DFT results

Formula	Symmetry	System	Method	Remark	Result	expt.
C11H12Cl2	P-1	-	r²SCAN+rVV10	-	occupation n_2p per C atom 3.1; occupation n_1s per H atom 0.7; H 1s-band center vs. VBM (occupied states) -4.78 eV; occupation n_3p per Cl atom 5.1; Cl 3p-band center vs. VBM (occupied states) -2.77 eV	-
tau-MnAl	P4/mmm	-	DFT (r2SCAN)	-	average on-site force constant of Mn 137 N/m; average on-site force constant of Al 134 N/m	-
RuIn3	P42/mnm	-	r²SCAN+D3	-	calculated smallest valence-to-conduction band separation at the same k-point 0.77 eV	-
YRh4Si2	Pnma	-	DFT (r2SCAN)	-	density of states at the Fermi level 0.35 per eV per atom	-
HfTiC2	-	(100) film, about 10 Å thick ({110} on the underlying cubic axes), with Mo for the outermost Ti	HISS	-	vacuum work function 4.07 eV	-
monoclinic As2Se3	P21/c	holes	r²SCAN+SOC	-	maximum PF/τ at 300 K 10 ×10¹⁰ W/(m K² s); maximum PF/τ at 600 K 20 ×10¹⁰ W/(m K² s); maximum PF/τ at 900 K 27 ×10¹⁰ W/(m K² s)	-
CsAuTlIn3	Cmcm	-	r²SCAN+rVV10	-	modulus of rigidity 15 GPa; tensile modulus 39 GPa	-
CaSnWO6	P-31c	-	DFT (r2SCAN)	-	root-mean-square displacement of Ca along one axis at 298 K 0.092 Å; root-mean-square displacement of Sn along one axis at 298 K 0.078 Å; root-mean-square displacement of W along one axis at 298 K 0.077 Å; root-mean-square displacement of O along one axis at 298 K 0.090 Å	-
MgHg3Te4	P-43m	Te 3d5/2 XPS peak	hybrid DFT (HSE06)	-	EB referred to the valence-band maximum (VBM) 568.92 eV	-
Sc4Pt5Al	P4/mmm	-	DFT (r2SCAN)	-	hyperbolic bandwidth 0.00 eV; average interband ε₂ between 800 and 2500 nm 29	-
MgZnO2	I-42d	-	DFT (r2SCAN)	signs depend on the cell's orientation	bare electronic contribution to r63 1.04 pm/V; bare electronic contribution to r41 1.02 pm/V	-
SrCrF4	I4/mcm	-	r²SCAN+U	-	mean atomic volume 14.7 Å^3/atom	volume 14.64 Å³/atom (diffraction)
Sn2TeSe	R-3m	-	DFT (r2SCAN)	-	magnetic moment per atom 0.00 μ_B/atom	-
Ca3RhBi3	Immm	-	DFT (r2SCAN)	-	density 6.94 g/cm3; E_hull (compound itself excluded from the hull) 27 meV per atom; cohesive energy 3.46 eV atom⁻¹; electronic density of states at the Fermi level N(EF) 0.14 per eV per atom	-
BaSb2F12	P-1	-	r²SCAN+rVV10	-	root-mean-square displacement of Ba along one axis at 0 K 0.040 Å; root-mean-square displacement of Sb along one axis at 0 K 0.037 Å; root-mean-square displacement of F along one axis at 0 K 0.067 Å	-
InSnI3	R-3	-	r²SCAN+rVV10	-	mean atomic volume 43.1 Å^3/atom	-